Simulation summary

- LiSiBO₄ (I4̄): HSE computed band gap 8.57 eV
- cubic BAs (F-43m), gap: HSE06, wavelength: 589, thickness: 500: r2SCAN with independent particles and HSE06's gap, at long wavelengths zero-frequency IPA refractive index n(0) 2.91, IPA birefringence Δn(0) in the static limit 0.000 [lab value: refractive index 3.04 (at 908 nm, Fabry-Perot interference)]
- 3C-carborundum (F4̄3m), uniaxially strained by +2% along [110], zero transverse strain: PET-MAD-S 1.6 (machine-learned potential) E_strain 5.775 meV per atom, uniaxial stress σ (positive in tension) 8.872 GPa
- PdCu2H2 (I4/mmm): r²SCAN E_form 0.07 eV atom⁻¹
- WC-type zirconium monotelluride, +1.2% [0001] uniaxial strain: r2SCAN+SOC E_strain 1.353 meV per atom, uniaxial stress σ (positive in tension) 1.534 GPa
- LiMn₃N (Pm3̄m): r²SCAN spin polarisation P of the electric current 0.0 %, smallest unscreened plasma frequency for any polarisation direction 2.16 eV, intraband plasma frequency maximised over crystal directions 2.16 eV, product of bulk resistivity and electron mean free path 27.2 10⁻¹⁶ Ω m², ρ × λ (best axis) 27.2 10⁻¹⁶ Ω m², ρλ along the worst axis 27.2 10⁻¹⁶ Ω m²
- hexagonal Mg₂Ni: r²SCAN mass per unit volume 3.55 g/cm^3, decomposition energy (negative if stable) -32 meV per atom, cohesive energy per atom 2.81 eV atom⁻¹, electronic density of states at the Fermi level N(EF) 0.47 per eV per atom [lab value: density 3.43 g/cm³ (hexagonal, calculated from unit cell)]
- zinc-blende AlAs (F-43m), -0.8% biaxial strain in the (111) plane: PET-MAD-S 1.6 (machine-learned potential) average lattice thermal conductivity at 300 K 90.85 W/mK, κ_lat ⊥ c at 300 K 90.08 W/mK, lattice thermal conductivity κL along c at 300 K 92.40 W/mK, isotopically pure lattice thermal conductivity κ_pure at 300 K, averaged over x, y and z 90.85 W/mK [lab value: unstrained AlAs (F-43m): thermal conductivity 84 W/(m K) (bulk, approximate value); unstrained AlAs (sphalerite, F-43m): thermal conductivity 84 W/(m K) (300 K)]
- BaSrNCl (P21/m): r2SCAN+rVV10 lowest optical phonon frequency 72 cm^-1, wavenumber of the highest vibrational mode at the Brillouin zone center with TO–LO splitting 438 cm^-1, total hyperbolic bandwidth 283 cm^-1
- EuCu₄As₂ (R3̄m): r2SCAN+rVV10 E_form -0.46 eV atom⁻¹
- WRuN (P4/nmm): PET-OMAD-S (machine-learned potential) (remark: without LO-TO splitting) highest-frequency Γ mode without LO–TO splitting 711 cm^-1
- PdAs₂O₆ (palladium(II) metaarsenate) (P3̄1m): HSE computed minimum direct band gap 3.57 eV, mass per unit volume 6.17 g/cm^3
- NaMn₂CrO₆ (P6₃/mcm): harmonic phonons (r2SCAN+rVV10, with PBE+U's Born charges) minimum optical phonon frequency at q = 0 (r2SCAN, imaginary given as negative) 16 cm^-1, highest optical phonon frequency at the Gamma point calculated with r2SCAN without LO/TO splitting 675 cm^-1, lowest r2SCAN vibrational frequency among modes that double the unit cell (negative for an imaginary mode) 11 cm^-1, max. imag. phonon freq. (r2SCAN, listed as negative, 0 if none) 0 cm^-1, highest phonon frequency calculated with r2SCAN 677 cm^-1, mode-averaged phonon frequency ω_avg from the r2SCAN meta-GGA 406 cm^-1
- ZrVSe₂Te₂ (Pm), two-dimensional (2D) nanosheet, 2-layer: PBE+D3(BJ) cleavage energy 0.58 J/m²
- DyNiGe (Pnma): GGA-PBE (remark: 4f moments left out) total magnetic moment per atom 0.00 Bohr magnetons per atom
- Al (Fm-3m), at 12 GPa: EAM (force field) volume per atom 14.8 A^3/atom [lab value: Al (Fm-3m) at ambient pressure: volume 16.60 Å³/atom (diffraction)]